When Cu2O (cuprite, Pn-3m) is measured, the bulk modulus is 110 GPa (300 K, adiabatic). We ran r2SCAN on cuprous oxide [Fd-3m] and found that its linear pressure coefficient of E_g is 25.4 meV/GPa, its computed volume deformation potential of the band gap a_V is -1.49 eV, its computed volume deformation potential of the minimum direct band gap is -1.49 eV and its modulus of hydrostatic compression is 58.7 GPa. Experiment gives SrCuO2 (Cmcm) at ambient pressure a band gap of 1.42 eV (single crystal, 300 K, polarized absorption). We ran HSE06 on orthorhombic SrCuO2 (at a pressure of 2.5 GPa) and found that its computed band gap is 0.00 eV. We ran r2SCAN+rVV10 with HSE06 band edges on P63/mmc WSe2(0001) on F-43m AlSb(111)B and found that its valence band offset of WSe2 with respect to AlSb is -0.81 eV and its conduction band offset of WSe2 with respect to AlSb is -0.95 eV. We ran r2SCAN on CaFeZnP [P4/nmm] and found that its largest magnetic moment from the spin density integrated over an atomic sphere is 2.29 μ_B.